r²SCAN, for the best-conducting or the mean polarisation predicts that CaPdCd2 (Cmcm) has an energy of the lowest plasmon for the best-conducting or the mean polarisation of 8.00 eV.
r²SCAN+rVV10 predicts that thallium tetrafluoroaluminate (P4/mmm) has a bulk modulus of 74 GPa.
r²SCAN+rVV10 gives Sr2PtSe (Fm-3m) a net moment of 0.00 μB/atom.
DFT (PBEsol) predicts that Mg2SiO4 (Fd-3m) (+1.6% uniaxial strain along [001]) (remark: without LO-TO splitting) has a top optical phonon of 804 cm-1. When unstrained Mg2SiO4 (spinel, Fd-3m) is measured, the highest zone-centre phonon is 837 cm⁻¹ (powder, micro-Raman).
HSE06 hybrid DFT predicts that zinc hexafluorogermanate (R-3) has a theoretical band gap of 7.22 eV.
r²SCAN+rVV10 predicts that RbTl3Br4 (Im-3m) has an energy of formation of -1.21 eV/atom.
rev-vdW-DF2 predicts that Nb2ZrC3 (P-3m1) has a density of states within about 0.2 eV of the Fermi level of 0.313 states/eV per atom.
PBEsol with the coupling to phonons gives L12 NbZn3 a Sommerfeld coefficient γ of 3.67 mJ/(mol K²).
MACE-MPA-0+D3(BJ) (machine-learned potential) gives a (11-20) slab of InGaN2 (R-3m) (9.4 Å thick) a surface energy of 1.70 J/m2.
r²SCAN+U gives Fe2(AsO4)(PO4) (C2) an energy above competing phases of 36 meV/atom.
anisotropic Eliashberg theory in r²SCAN gives ZrSiS (P4/nmm) a superconducting temperature by anisotropic Eliashberg theory in r2SCAN of 0.0 K.
r2SCAN meta-GGA gives Na11Pt2Au7 (C2/m) an energy of formation of -0.31 eV/atom.
r2SCAN meta-GGA predicts that CuNi3O4 (P4/nmm) has a net moment of 0.00 μB/atom.
DFT (PBE) predicts that Ca2PdAg (Fm-3m) has a volume of 23.9 Å³/atom.
GFN1-xTB (tight binding) predicts that palladium (Fm-3m) (under 8 GPa pressure) has a volume of 15.1 Å³/atom. When Pd (Fm-3m) at ambient pressure is measured, the volume is 14.71 Å³/atom (diffraction).
DFT (PBEsol) predicts that rock-salt sodium bromide (Fm-3m) (under uniaxial strain of +1% in the [001] direction) has a theoretical smallest direct gap of 4.053 eV. In the lab, unstrained NaBr (Fm-3m) shows a band gap of 7.7 eV (single crystal).
DFT (PBEsol) gives nitinol (Cmcm) (with the lattice vectors of ZrNi) a mean distance to the nearest neighbour of 2.605 Å and a mean distance from the Ti site to its 7 nearest neighbours of 2.677 Å.
DFT (PBE) predicts that B7O9F3 (C2) has a density of 0.86 g/cm³ and a cohesive energy of 6.43 eV/atom.
PBE0 gives SiSn (P-6m2) (-2.4% biaxial strain in the (0001) plane, other dimensions held) a theoretical band gap of 1.33 eV.
r2SCAN meta-GGA gives fluorite-type nickel disilicide (under 15 GPa pressure) an electron-phonon coupling constant λ of 0.237 and an electrons' mean free path at 300 K of 16.76 nm.
r2SCAN meta-GGA predicts that A15 Zr3Sn (Pm-3n) has an energy of formation of -0.40 eV/atom.
HSE06 hybrid DFT predicts that Ti2O3(TeO3) (P2_1) has a theoretical least direct gap of 3.81 eV and a theoretical band gap with spin-orbit coupling of 3.71 eV.
r²SCAN+rVV10 predicts that PbGeS2 (Pmc2_1) has a density of 6.17 g/cm³, an energy above competing phases of 37 meV/atom and a cohesive energy of 3.81 eV/atom.
r2SCAN meta-GGA predicts that ThPd3 (P6_3/mmc) has a net moment of 0.00 μB/atom.
a learned potential, on a structure that the potential relaxed and DFT didn't gives La3Ge2S3 (I4/mmm) a volume by a learned potential, on a structure that it relaxed and DFT didn't of 24.71 Å³ per atom, a formation energy by a learned potential, on a structure that it relaxed and DFT didn't of -1.813 eV per atom and an energy above rivals by a learned potential, on a structure that it relaxed and DFT didn't of 36 meV per atom.
PBEsol+DMFT at 600 K, paramagnetic predicts that CrB2O4 (I-4) (double counting: following, kelvin: 600) has a gap of the paramagnet by DMFT of 3.1 eV, a paramagnet's largest lasting local moment along one axis by DMFT of 3.9 μB and a largest instantaneous local moment along one axis by DMFT of 3.96 μB.
r²SCAN+rVV10 predicts that pyrite-type PtBi2 (Pa-3) has a width of the hyperbolic range of photon energy of 0.00 eV, a chroma C* of 2, a lightness L* of 84, a redness a* of 0.00, a yellowness b* of -2 and a least plasma energy over polarisations of 3.34 eV.
r²SCAN+U predicts that copper manganite (Imma) has a theoretical least direct gap of 0.76 eV.
HSE06 hybrid DFT gives Na3MgNbO5 (P-1) a theoretical band gap of 5.24 eV.
r²SCAN, from the optical spectrum predicts that Nb2In7C (R-3m) has a plasma energy of the free electrons of 5.26 eV.
DFT (PBEsol) predicts that rock-salt lanthanum monosulfide (Fm-3m) (under biaxial strain of -1.6% in the (001) plane) has a volume of 23.8 Å³/atom. When unstrained LaS (Fm-3m) is measured, the volume is 24.24 Å³/atom (diffraction).
PET-OMAD-S (machine-learned potential) gives K2BrF (P4/mmm) a volume of 28.8 Å³/atom.